* C₆H₁₅ClN₂O [P2₁, no. 4]: r²SCAN+rVV10 2p orbital population per N atom (occupied states) 4.0, DOS-weighted average of E − E_VBM over occupied N 2p states -6.13 eV, 3p orbital population per Cl atom (occupied states) 5.7, DOS-weighted average of E − E_VBM over occupied Cl 3p states -0.49 eV
* D024 TiPd3 [P63/mmc]: AM05 atomic volume 14.4 A^3/atom [measured: TiPd3 (Pm-3m): volume 13.94 Å³/atom (diffraction)]
* TaHf₂S₅Te [Cm, no. 8], ultrathin sheet, 1-layer: r²SCAN+D3(BJ) E_f -1.42 eV per atom
* MgFeVP₄O₁₄ [P1, no. 1], at 300 kelvin: r²SCAN+U a-axis lattice thermal conductivity 3.6 W m⁻¹ K⁻¹, κL,b 2.9 W m⁻¹ K⁻¹, c-axis phonon thermal conductivity kph 2.8 W m⁻¹ K⁻¹
* GaCoTlF₆ [C2, no. 5]: r²SCAN+U electric field gradient Vzz at Ga 0.63 ×10²¹ V/m², Ga-site field-gradient asymmetry parameter 0.70, Ga quadrupolar coupling magnitude 2.62 MHz, highest nuclear quadrupole resonance frequency of gallium 1.41 MHz
* In₃Pt₂ScY₂ [Amm2, no. 38]: r²SCAN (remark: metallic, and in good metals electrons carry most of the heat) ratio of bulk to shear moduli (K/G) 2.29, longitudinal sound velocity 4.04 km/s, transverse acoustic velocity 2.12 km/s, average speed of sound 2.37 km/s, Debye temp. 251 K, minimum phonon thermal conductivity 0.58 W m⁻¹ K⁻¹
* orthorhombic indium tungstate: r²SCAN hydrostatic bulk modulus 29.1 GPa
* KCsCAs₂ [Cm, no. 8], (3+3) SL: LDA calculated band gap 1.29 eV
* distrontium iridium tetroxide [P2/m, no. 10]: HSE06 largest on-site spin moment 0.529 Bohr magnetons [measured: Sr2IrO4 (single-layer Ruddlesden-Popper, tetragonal, I41/acd): ordered moment 0.29 μB (for Ir, neutron powder diffraction)]
* NaCa2Si3O8(OH) [P-1], Ca vacancy, site 2i at 0.36 0.42 0.15: r²SCAN with HSE06 band edges free-to-bound emission linewidth at 300 K (electron capture in charge state -1) 0.80 eV
* CsTbS2 [R-3m]: r²SCAN+rVV10 ratio of bulk to shear moduli (K/G) 1.66, longitudinal sound velocity 4.10 km/s, transverse acoustic velocity 2.37 km/s, average speed of sound 2.63 km/s, Debye temp. 256 K, minimum phonon thermal conductivity 0.52 W m⁻¹ K⁻¹
* rubidium hexafluorozirconate [P-3m1, no. 164]: PBE+D3 (remark: without LO-TO splitting) highest optical phonon frequency at Γ 560 cm^-1
* Y2Zr2O7 [Fd-3m]: r²SCAN shifted to the HSE06 gap optical absorption edge at 10 μm⁻¹ (direct transitions only) 6.04 eV, α at 589 nm (direct transitions only) 0.00 per μm, limiting efficiency of a 0.5-micrometre-thick solar cell based on the direct absorption spectrum 0.0 %
* Sn₆MgBa₂ [P-3m1, no. 164]: r²SCAN Mg quadrupolar coupling magnitude 3.80 MHz, highest nuclear quadrupole resonance frequency of magnesium 1.14 MHz, electric field gradient Vzz at Sn -11.6 ×10²¹ V/m², Sn-site field-gradient asymmetry parameter 0.96
* PtBrCl₃ [Cc, no. 9]: r²SCAN+rVV10 hole effective mass at 9° from the c axis 2.3 mₑ, hole eff. mass (b direction) 4.1 mₑ, hole effective mass at 9° from the normal to the bc plane 8.6 mₑ
* Ir₂CoCr [Pmmn, no. 59]: r²SCAN bulk modulus 236 GPa
* Co₂VPaH₆ [R-3m, no. 166]: r²SCAN 6d orbital population per Pa atom (occupied states) 3.1, occupied Pa 6d band center relative to the Fermi level -4.78 eV, 5f orbital population per Pa atom (occupied states) 1.8, occupied Pa 5f band center relative to the Fermi level -1.85 eV, 3d orbital population per V atom (occupied states) 3.9, occupied V 3d band center relative to the Fermi level -2.46 eV
* PtV₂Si₂ [P4/mbm, no. 127], Mo replacing vanadium (Mo(V)), substituted fraction x = 1/12: PBEsol DOS within ~0.4 eV of EF 0.773 states/eV per atom
* (301) antimony selenoiodide surface [Pnma, no. 62]: r²SCAN+rVV10 surface energy σ 0.22 J/m²
* Ni2HfGa [Fm-3m]: r²SCAN mean on-site force constant Φii of Ni 78 N/m, mean on-site force constant Φii of Hf 204 N/m, mean on-site force constant Φii of Ga 117 N/m
* Ag (100)/KTaO₃ (100): r²SCAN+rVV10 minimum distance across the interface d_min 2.42 Å, interface dipole potential step ΔV 1.85 eV
* Ag₃Y₂SbSe₆ [C2/m, no. 12]: r²SCAN 4d orbital population per Ag atom (occupied states) 9.9, DOS-weighted average of E − E_VBM over occupied Ag 4d states -3.65 eV, 4d orbital population per Y atom (occupied states) 1.8, 5s orbital population per Sb atom (occupied states) 1.9, DOS-weighted average of E − E_VBM over occupied Sb 5s states -8.54 eV, 5p orbital population per Sb atom (occupied states) 2.4
* Al₄Pd₃Ir [P4/mmm, no. 123]: PBEsol+SOC (remark: doubtful: it includes the strain energy of another functional's geometry) E_f -0.89 eV per atom
* Bi₅Pd₃Ca₂ [Cmc2₁, no. 36]: r²SCAN+rVV10 DOS(EF) 0.36 per eV per atom
* barium zinc oxysulfide [Cmcm, no. 63]: r²SCAN (remark: without LO-TO splitting) highest optical phonon frequency at Γ 609 cm^-1
* Ti₂AsTe₆ [C2/m, no. 12]: r²SCAN+rVV10 interband part of Im ε(ω) at a photon energy of 0.5 eV 26, interband part of Im ε(ω) at a photon energy of 0.75 eV 38, interband part of Im ε(ω) at a photon energy of 1 eV 28, interband part of Im ε(ω) at a photon energy of 1.25 eV 16, interband part of Im ε(ω) at a photon energy of 1.5 eV 12, interband part of Im ε(ω) at a photon energy of 2 eV 9.3
* CdIn6Cl8 [R-3]: r²SCAN+rVV10 ab-plane effective electron mass 1.5 mₑ, effective electron mass in the c direction 1.2 mₑ
* CrGa₃Mg₂S₈ [R-3m, no. 166]: r²SCAN shear modulus μ 34.4 GPa, modulus of elasticity 90.7 GPa, transverse contraction ratio 0.32, crystallographic density Dx 3.47 g/cm^3, hydrostatic bulk modulus 83.6 GPa, Ranganathan–Ostoja-Starzewski anisotropy index 1.7
* Bi₂La₃Se [P-3m1, no. 164]: r²SCAN+rVV10 La 5d partial density of states at the Fermi level per eV per La atom 0.50, La 4f partial density of states at the Fermi level per eV per La atom 0.097, Bi 6s partial density of states at the Fermi level per eV per Bi atom 0.003, Bi 6p partial density of states at the Fermi level per eV per Bi atom 0.096, Se 4p partial density of states at the Fermi level per eV per Se atom 0.041
* Ga₈Zn₃ [Pm-3m, no. 221]: r²SCAN unscreened free-electron (Drude) plasma energy 7.45 eV, lowest volume plasmon energy Ep 13.47 eV, −Re(ε)/Im(ε) at a wavelength of 633 nm 1.4, total solar absorptance of an opaque surface 17 %, visible light transmittance of a 10 nm film 12 %, interband ε2 averaged over 800–2500 nm 86
* Al₁₁O₁₅N [P1, no. 1], C replacing O (C(O)), lattice site 1a (0.78 0.74 0.99), growth environment most favourable for its incorporation: r²SCAN with HSE06 band edges defect formation energy at mid-gap 3.86 eV
* In₃Zn₃Zr₂ [Pmmm, no. 47]: r²SCAN DOS(EF) 0.27 per eV per atom